Computed values

formula & space group & case & measured & theory & remark & result \\
\hline
Co1 Cs1 H6 Pb1 & Cm, #8 & - & - & PBEsol & - & formation energy from the elements -0.08 eV per atom \\
Co2 Sc5 Sn1 & I4/mcm, #140 & - & - & r²SCAN & - & Sc-3d N(EF) per eV per Sc atom 0.68; Co-3d N(EF) per eV per Co atom 0.34; Sn-5s N(EF) per eV per Sn atom 0.006; Sn-5p N(EF) per eV per Sn atom 0.11 \\
Cu3 Mn1 O12 Se4 & P-1, #2 & - & - & r2SCAN+U & - & stiffness coefficient c24 1.2 GPa; stiffness coefficient c25 2.1 GPa; stiffness coefficient c26 6.0 GPa; stiffness coefficient c34 -1.0 GPa; stiffness coefficient c35 5.4 GPa; stiffness coefficient c36 -0.5 GPa \\
Ag3 C6 Cd1 K1 N6 & P312, #149 & - & - & HSE06 & - & calculated smallest direct band-gap energy Eg,dir 3.56 eV; calculated band gap with SOC 3.52 eV \\
C15H13N3O2 & P-1, #2 & - & - & r2SCAN+rVV10 & - & stiffness coefficient c44 7.2 GPa; stiffness coefficient c55 4.8 GPa; stiffness coefficient c66 3.5 GPa; stiffness coefficient c14 -0.6 GPa; stiffness coefficient c15 -0.7 GPa; stiffness coefficient c16 -0.6 GPa \\
Tl2GaTiBr6 & P-1 & - & - & r2SCAN+U+rVV10 & - & ΔE_hull 60 meV per atom; ρ_calc 5.32 g cm⁻³; formation energy E_f calculated with spin–orbit coupling (SOC) -1.000 eV per atom \\
Ge1 Se4 Sr2 & Ama2, #40 & -2.25% (001) biaxial strain & Ge1 Se4 Sr2 (Ama2): a = 10.284, b = 10.543, c = 7.411 Å (X-ray diffraction, on the paper's own axes); unstrained Ge1 Se4 Sr2 (orthorhombic, Ama2): density 4.66 g/cm³ (calculated from lattice parameters) & r²SCAN & - & lattice parameter along the a axis 10.13 Å; unit-cell parameter b 10.42 Å; cell length c 7.581 Å; ρ_calc 4.679 g cm⁻³; avg. NN distance rNN 2.552 Å; distance from selenium to the closest atom in its first coordination shell 2.358 Å \\
C2H10Ce2F10N2 & C2/c, #15 & conduction-band electrons & - & HSE06+SOC & The electrons are so heavy that they may hop rather than move in bands, which the calculation assumes & 600 K Seebeck coefficient when doped to 1e+18 carriers per cubic centimeter -878 μV/K; 600 K Seebeck coefficient when doped to 1e+19 carriers per cubic centimeter -680 μV/K; 600 K Seebeck coefficient when doped to 1e+20 carriers per cubic centimeter -481 μV/K; 600 K Seebeck coefficient when doped to 1e+21 carriers per cubic centimeter -282 μV/K \\
Li2 Na1 Np1 O4 & Cm, #8 & - & - & r2SCAN shifted to the HSE06 gap & - & long-wavelength index of refraction 1.89; clamped-ion dielectric permittivity ε(∞) 3.59; refractive index n (λ = 589 nm) 1.93; Δn (long-wavelength limit) 0.121; 589 nm birefringence 0.118; constringence 33 \\
cesium sodium iron chloride double perovskite & Fm-3m, #225 & +1.5% shear deformation between [001] and [110] & - & HSE06 & - & net magnetization 0.50 μB per atom \\
KIn2O3 & I4/mmm & - & - & r²SCAN & - & electron Fröhlich coupling constant α 1.48; Fröhlich polaron binding energy for electrons 76.2 meV; electron large-polaron effective mass 0.429 mₑ; average LO phonon energy 50 meV; high-frequency dielectric constant ε∞ used in the polaron model 3.86 \\
Ti2Fe3Ir & P63/mmc & - & - & r²SCAN & - & 3d orbital population per Ti atom (occupied states) 2.9; DOS-weighted average of E − EF over occupied Ti 3d states -2.14 eV; 3d orbital population per Fe atom (occupied states) 6.7; DOS-weighted average of E − EF over occupied Fe 3d states -2.86 eV; 5d orbital population per Ir atom (occupied states) 8.0; DOS-weighted average of E − EF over occupied Ir 5d states -3.88 eV \\
C9H11N3O3S2 & P-1, #2 & - & - & r2SCAN+rVV10 & - & 2p orbital population per N atom (occupied states) 3.6; N 2p-band center vs. VBM (occupied states) -5.07 eV; 3p orbital population per S atom (occupied states) 2.1; S 3p-band center vs. VBM (occupied states) -5.90 eV \\
AgBr(111)/GaAs(111)B heterointerface, lattice match 3 & - & - & - & r2SCAN+rVV10 with HSE06 band edges & - & valence band step from GaAs to AgBr -1.06 eV; conduction band step from GaAs to AgBr -0.423 eV \\
Ag1 Al5 Cu2 Ni2 & C2/m, #12 & +1.2% (010) biaxial strain & - & SevenNet-0 (machine-learned potential) & - & strain-induced change in total energy 1.866 meV per atom; half-trace of the in-plane stress tensor (compression negative) 1.688 GPa \\
NaLiMgCoF6 & R3 & - & - & RPA@r2SCAN & - & formation energy from the elements -3.01 eV per atom \\
Ni1 S3 Sn1 Zr1 & Cmcm, #63 & - & - & r2SCAN+rVV10 & - & imaginary dielectric function ε2 (interband only) at 0.5 eV 3.6; imaginary dielectric function ε2 (interband only) at 0.75 eV 2.4; imaginary dielectric function ε2 (interband only) at 1 eV 2.4; imaginary dielectric function ε2 (interband only) at 1.25 eV 4.0; imaginary dielectric function ε2 (interband only) at 1.5 eV 7.7; imaginary dielectric function ε2 (interband only) at 2 eV 19 \\
Se1 Sn1 Y2 & I4_1/amd, #141 & - & - & r2SCAN+rVV10 & - & Y-4d N(EF) per eV per Y atom 0.20; Sn-5s N(EF) per eV per Sn atom 0.001; Sn-5p N(EF) per eV per Sn atom 0.20; Se-4p N(EF) per eV per Se atom 0.040 \\
half-Heusler HfRhAs & F-43m & - & - & r²SCAN & - & pressure derivative of the band gap 47.9 meV/GPa; calculated volume deformation potential of the band gap aV -7.93 eV; calculated direct-gap volume deformation potential aV -7.93 eV; bulk modulus 165 GPa \\
Al1 Mo2 V2 & C2/m, #12 & - & - & r²SCAN & - & stiffness coefficient c11 312 GPa; stiffness coefficient c12 125 GPa; stiffness coefficient c13 125 GPa; stiffness coefficient c22 299 GPa; stiffness coefficient c23 167 GPa; stiffness coefficient c33 284 GPa \\
Co3 Ni7 & Amm2, #38 & - & - & r²SCAN & - & stiffness coefficient c44 161 GPa; stiffness coefficient c55 158 GPa; stiffness coefficient c66 138 GPa \\
N2 Nd4 Te3 & Pnma, #62 & - & - & r2SCAN+rVV10 & - & maximum phonon frequency 622 cm^-1; average phonon frequency 186 cm^-1; θD (from mean phonon frequency) 356 K; largest phonon band gap 152 cm^-1; zero-point energy 34.6 meV per atom; specific heat at constant volume at 298 K 0.206 J/g·K \\
Sc2ZnHfO6 & R3 & - & - & PBEsol & - & ε(0) 20.5 \\
Heusler Co2MnSi & Fm-3m & - & - & r²SCAN & - & bulk modulus B 238 GPa \\